{"compound": "Ni3V2O8", "space_group": "Cmce", "observed": "ordered moment = 2.4 μB (single crystal, for Ni, 0.1 K, single-crystal neutron diffraction)", "method": "HSE06", "remark": "the magnetic order is undecided", "largest atomic moment [μB]": 1.70, "magnetisation [T]": 0.17, "lead of parallel spins over the best other order [meV per magnetic atom]": 0.0}